When Ca5As3H (space group P63/mcm) is calculated with r2SCAN+rVV10, the volume is 22.5 Å³/atom.

We ran DFT (PBEsol) on wurtzite mercury(II) sulfide (remark: doubtful) and found that its volume is 25.5 Å³/atom. Experimentally, HgS (F-43m) has a volume of 25.05 Å³/atom (diffraction).